r²SCAN run on LaPt5 in P6/mmm finished: unscreened plasma energy of free electrons = 5.00 eV, least unscreened plasma energy over polarisations = 4.26 eV, plasmonic quality −ε1/ε2 at 633 nm = 0.23, sunlight absorbed by an opaque piece = 35 %, daylight through a 10 nm film = 18 %, mean interband ε2 from 800 to 2500 nm = 39
r2SCAN+U run on Cs2MnSn3O8 in R3m finished: nearest neighbours (Sn–O) = 2.07 Å, nearest neighbours (Mn–O) = 2.13 Å, nearest neighbours (Cs–O) = 2.91 Å
r2SCAN+rVV10 run on amorphous 59.4SnO2–21.2In2O3–19.4GeO2 (mol%) (remark: a learned potential made the glass; this method failed its lab check; its conductivities tend to be low) finished: Allen-Feldman thermal conductivity (600 K) = 0.903 W/(m K)
r²SCAN run on BaTa2O6 in P-31m finished: vibrational free energy (50 K) = 64 meV/atom, vibrational free energy (100 K) = 61 meV/atom, vibrational free energy (200 K) = 48 meV/atom, vibrational free energy (298 K) = 28 meV/atom, vibrational free energy (600 K) = -70 meV/atom, vibrational free energy (1000 K) = -256 meV/atom
r²SCAN run on BaNi2Al3 in Cmcm finished: unscreened plasma energy of free electrons = 2.82 eV, least unscreened plasma energy over polarisations = 2.65 eV, lowest plasmon = 12.21 eV, sunlight absorbed by an opaque piece = 45 %, daylight through a 10 nm film = 31 %, width of hyperbolic range = 0.00 eV
r2SCAN0 run on Ba2Si3O8 in P21/c finished: calculated least direct gap = 7.39 eV, density = 3.99 g/cm³, energy above competing phases = 0 meV/atom [experiment: density = 3.93 g/cm³]
r2SCAN+rVV10 run on Cs2CdZnCl6 in Fm-3m finished: field gradient Vzz (Cs) = 0.00 ×10²¹ V/m², field gradient Vzz (Cd) = 0.00 ×10²¹ V/m², field gradient Vzz (Zn) = 0.00 ×10²¹ V/m², field gradient Vzz (Cl) = 13.8 ×10²¹ V/m², field gradient's asymmetry (Cl) = 0.00, quadrupole coupling size (Cl) = 27.2 MHz
r2SCAN+rVV10 run on La4As2SeS in Imma finished: shear modulus = 43.4 GPa, Young's modulus = 109 GPa, Poisson ratio = 0.26, density = 6.04 g/cm³, hydrostatic bulk modulus = 75.9 GPa, universal anisotropy index = 1.4
r2SCAN with HSE06 band edges run on α-PbO2-type TiO2, Ti-site Al (Al_Ti) finished: transition level above valence band (0/-1) = 0.69 eV, transition level below conduction band (0/-1) = 3.50 eV
r²SCAN run on Sc2MgZn5 in Amm2 finished: elastic constant (C11) = 154 GPa, elastic constant (C12) = 57.7 GPa, elastic constant (C13) = 36.5 GPa, elastic constant (C22) = 105 GPa, elastic constant (C23) = 66.1 GPa, elastic constant (C33) = 128 GPa
r²SCAN run on AlN, +1.12% shear strain between [11-20] and [1-100] finished: hole mass (harmonic mean over directions) = 0.702 m_e, energy relative to the unstrained cell = 0.551 meV/atom, shear stress = 1.513 GPa
r2SCAN+rVV10 with HSE06 band edges run on film of hexagonal TaSi2(10-10) on zircon-type YVO4(100) (remark: this method failed a lab check: a barrier's change between two metals on one substrate) finished: electron barrier = 0.36 eV, hole barrier = 4.10 eV
r2SCAN+U run on Ag2MgMnO4 in P2/m, at 300 K finished: lattice thermal conductivity within one 100 nm grain (a) = 12 W/(m K), lattice thermal conductivity within one 100 nm grain (b) = 21 W/(m K), lattice thermal conductivity within one 100 nm grain (c) = 13 W/(m K)
r2SCAN+rVV10 run on Sr2CdSnCl8 in P2/m finished: mean electron effective mass = 1.10 electron masses
r²SCAN run on Sc4CSeS2 in P2/m finished: shear modulus = 76.5 GPa, Young's modulus = 186 GPa, Poisson ratio = 0.22, density = 4.04 g/cm³, hydrostatic bulk modulus = 109 GPa, universal anisotropy index = 0.16
r²SCAN run on La2Y3Pt4 in P21/c finished: resistivity times mean free path along worst axis = 36.3 ×10⁻¹⁶ Ω m²
M06-SX run on UMnO4 in Imma (remark: doubtful) finished: calculated widest gap near the Fermi level = 1.806 eV
r2SCAN+rVV10 run on a-P10Se80Te10 (remark: a learned potential made the glass; this method failed its lab check; its conductivities tend to be low) finished: Allen-Feldman thermal conductivity at 300 K = 0.132 W/(m K), thermal diffusivity at 300 K = 0.103 mm²/s
r2SCAN+rVV10 run on C8H6FNO in P21 finished: electrons per atom (filled shells, N 2p) = 3.7, band centre from the valence band top (filled shells, N 2p) = -6.51 eV, electrons per atom (filled shells, F 2p) = 5.3, band centre from the valence band top (filled shells, F 2p) = -6.33 eV
rVV10 run on CS14 in R-3m, at 6 GPa finished: lowest optical phonon at the zone centre (negative if imaginary) = 38.20 cm⁻¹
PBEsol+DMFT run on HfCr3C2N2 in C2/m finished: largest lasting moment of a d shell in the paramagnet = 0.493 μB, largest instantaneous moment of a d shell = 1.956 μB, mass enhancement of the quasiparticles = 1.545
r2SCAN+SOC run on Zn4V2O9 in P21, electrons in the conduction band finished: Seebeck coefficient at 300 K (doping 1e+18 per cm³) = -661 μV/K, Seebeck coefficient at 300 K (doping 1e+19 per cm³) = -463 μV/K, Seebeck coefficient at 300 K (doping 1e+20 per cm³) = -264 μV/K, Seebeck coefficient at 300 K (doping 1e+21 per cm³) = -65 μV/K
r²SCAN run on AcPaNi2Si2 in P-3m1 finished: reflectance (450 nm) = 43 %, reflectance (550 nm) = 51 %, reflectance (633 nm) = 54 %, reflectance (650 nm) = 55 %
r²SCAN run on Y3Si6N11 in P4bm finished: net magnetic moment = 0.00 μB per atom
r2SCAN+rVV10 run on 2H-WS2 in P63/mmc finished: elastic constant (C11) = 256 GPa, elastic constant (C12) = 59.4 GPa, elastic constant (C13) = 10.1 GPa, elastic constant (C33) = 49.1 GPa, elastic constant (C44) = 15.8 GPa
LAK run on MgTaPd6 in P4/mmm finished: volume = 16.3 Å³ per atom
HSE run on Bi2S3 in R-3m finished: calculated band gap = 1.28 eV [experiment: Bi2S3 (orthorhombic, Pnma): band gap = 1.3 eV]
r2SCAN+rVV10 run on amorphous Si79Ti13Al8 oxide (remark: a learned potential made the glass) finished: density = 2.34 g/cm³
r2SCAN+rVV10 shifted to the HSE06 gap run on PbSnBr4 in P2/m finished: refractive index at 589 nm (along a) = 2.33, refractive index at 589 nm (along b) = 2.42, refractive index at 589 nm (along c) = 2.42
r²SCAN run on Sc4MgIr3 in R-3m finished: elastic constant (C11) = 226 GPa, elastic constant (C12) = 101 GPa, elastic constant (C13) = 88.4 GPa, elastic constant (C33) = 223 GPa, elastic constant (C44) = 64.0 GPa, elastic constant (C14) = -7.9 GPa
GGA-PBEsol run on ZrNbC in P-62m finished: lowest optical phonon at the zone centre (negative if imaginary) = -197.6 cm⁻¹
r²SCAN run on Ti5WC5 in C2/m finished: mean Bader basin volume (Ti) = 9.7 Å³, mean Bader basin volume (W) = 11.3 Å³, mean Bader basin volume (C) = 12.3 Å³